With r2SCAN+rVV10, we obtain for Th$_{2}$RuPdBi$_{2}$ (space group P$\bar{4}$m2, no. 115) a highest hole effective mass in any crystal direction of 0.72 m_0, a vertical energy spacing from the valence band edge to the next band below of 0.42 eV, a closest approach in energy of the next band to the lowest conduction band in the vicinity of the CBM of 0.30 eV, a smallest separation ΔE$_{min}$ to the next band for near-edge hole states of 0.35 eV and a max(⟨m$_{e}$*⟩, ⟨m$_{h}$*⟩) of 0.63 m_0.

Calculations on RbSrBr$_{3}$ (space group Pnma, no. 62) with GGA-PBE yield a volumetric mass density of 3.56 g/cm3, a formation energy ΔE$_{cp}$ relative to the most competing phases of -2 meV atom⁻¹ and an atomization energy per atom of 3.31 eV atom⁻¹.

Calculations on ZnMnN$_{2}$ (space group P1, no. 1) with r²SCAN yield a highest magnetic moment on any atom of 3.05 μ_B, a J$_{s}$ of 0.00 T, a magnitude of the spin polarization at the Fermi level of 0.0 % and a min(E$_{non}$-FM) − E$_{FM}$ of -17.1 meV per magnetic atom.

With r²SCAN, we obtain for Ag2ZnSnS4 (space group I-4) a volumetric mass density of 4.77 g/cm3, a formation energy ΔE$_{cp}$ relative to the most competing phases of -12 meV atom⁻¹ and an atomization energy per atom of 3.28 eV atom⁻¹. In the lab, Ag2ZnSnS4 (I-4) shows a density of 4.822 g/cm³ (pirquitasite, X-ray density, natural mineral).

Calculations on CsFeTe2 (space group I-4m2) with r2SCAN+rVV10 yield a magnetic moment per atom of 0.0 μB/atom.

With GGA-PBEsol, we obtain for ZnCu (space group Pmma, no. 51) (on the lattice of AlCu) (remark: doubtful) a mean magnitude of the group velocity on the Fermi surface of 10.15 10⁵ m/s.

With r²SCAN, we obtain for KBe$_{2}$(BO$_{3}$)F$_{2}$ (KBBF) (space group R$\bar{3}$c, no. 167) a volumetric mass density of 2.44 g/cm3, a formation energy ΔE$_{cp}$ relative to the most competing phases of -26 meV atom⁻¹ and an atomization energy per atom of 5.81 eV atom⁻¹. Experiment gives KBe2(BO3)F2 (R32) a density of 2.41 g/cm³ (single crystal).

Calculations on RbGd$_{3}$O$_{4}$F$_{2}$ (space group P$\bar{3}$, no. 147) with r2SCAN+rVV10 yield a volumetric mass density of 6.89 g/cm3, a formation energy ΔE$_{cp}$ relative to the most competing phases of 80 meV atom⁻¹ and an atomization energy per atom of 6.33 eV atom⁻¹.

Calculations on ordered GeSe$_{0.5}$S$_{0.5}$ (space group R3m, no. 160) with HSE yield a computed E$_{g}$^dir of 0.89 eV. When GeSe0.5S0.5 (alloy, Pnma) is measured, the smallest direct gap is 1.38 eV (polarised absorption and photoreflectance).

Calculations on BiTaO$_{4}$ (bismuth tantalate) (space group C222$_{1}$, no. 20) with r²SCAN yield a high-frequency dielectric constant of 3.81, a frequency of the softest optical mode at the Brillouin-zone center of 52 cm^-1 and an ω$_{max}$(Γ) with LO–TO splitting of 914 cm^-1.

Calculations on AsAlNP (space group Pmm2, no. 25) with PET-MAD-S 1.6 (machine-learned potential) yield a lowest Γ-point phonon frequency excluding acoustic modes (imaginary reported as negative) of -379.9 cm^-1.

Calculations on LaGa2 (space group P6/mmm) with LDA yield an electronic DOS in a window of about ±0.2 eV centered on the Fermi energy of 0.608 states/eV per atom, a mean magnitude of the group velocity on the Fermi surface of 4.223 10⁵ m/s, a polycrystalline shear modulus in the Voigt-Reuss-Hill approximation of 57.24 GPa, an isotropic Young's modulus in the Voigt–Reuss–Hill (VRH) scheme of 137.9 GPa, an elastic constant C$_{11}$ of 172.1 GPa and an elastic constant C$_{12}$ of 46.98 GPa.

With PBE+D3, we obtain for Na$_{2}$HgO$_{2}$ (space group I4/mmm, no. 139) (remark: doubtful) a hole effective mass (harmonic mean over directions) of 1.907 m_0.

Calculations on Ar$_{2}$FeScF$_{6}$ (space group Fm$\bar{3}$m, no. 225) with r2SCAN+U yield a volumetric mass density of 3.66 g/cm3 and a formation energy ΔE$_{cp}$ relative to the most competing phases of 143 meV atom⁻¹.

Calculations on a Cl$_\text{S}$ center (site 1 of 2) in Mo$_{4}$S$_{2}$Se$_{5}$Te (space group P3m1, no. 156) (1 in 6) with GFN1-xTB (tight binding) (remark: doubtful: it relaxed to a cell whose proportions differ from the given one's by over 8%) yield a computed E$_{gap}$ (HOMO-LUMO) of 0.000 eV.

With PET-OMAD-S (machine-learned potential), we obtain for CsCl-type ruthenium monosilicide (space group Pm$\bar{3}$m, no. 221) (+1.5% uniaxial strain along [110]) an average volume per atom of 12 Å³ per atom.

With r²SCAN, we obtain for TiMoGe2 (space group P4mm) a lowest Γ-point phonon frequency excluding acoustic modes (imaginary reported as negative) of 126.0 cm^-1, an ab-plane electron-phonon resistivity at 300 K of 13.09 micro-ohm cm, a phonon-induced electrical resistivity in the c direction at 300 K of 58.80 micro-ohm cm, an electron-phonon interaction constant lambda of 0.405 and an electron MFP at 300 K of 7.111 nm.

With r2SCAN, for the best-conducting or the mean polarisation, we obtain for NiAs-type PtSn (space group P63/mmc) a lowest plasmon excitation energy (polarization-averaged or polarized along the best-conducting direction) of 15.00 eV.

With r²SCAN, we obtain for K$_{2}$GeF$_{6}$ (potassium hexafluorogermanate) (space group P$\bar{3}$m1, no. 164) a volumetric mass density of 3.50 g/cm3 and an atomization energy per atom of 4.21 eV atom⁻¹. When it is measured, the density is 3.32 g/cm³.

With r²SCAN, we obtain for Ni$_{6}$BC (space group Pmn2$_{1}$, no. 31) an average volume per atom of 9 Å³ per atom.

Calculations on Mn4Si (space group C2/m) with r²SCAN yield a magnetic moment per atom of 0.0 μB/atom.

With GGA-PBE, we obtain for As substituting for S in a sheet of GaS (1 in 18) a largest atomic spin magnetic moment of 0.421 μ_B.

With r²SCAN, we obtain for Li$_{2}$CuNiO$_{4}$ (space group I$\bar{4}$m2, no. 119) an average volume per atom of 8 Å³ per atom.

With GW (G0W0 from PBE), we obtain for cubic aluminum phosphide (+2.4% biaxial strain in the (001) plane, other dimensions held) a computed E$_{g}$^dir of 3.708 eV. Experimentally, unstrained AlP (zincblende, F-43m) has a smallest direct gap of 3.58 eV (300 K).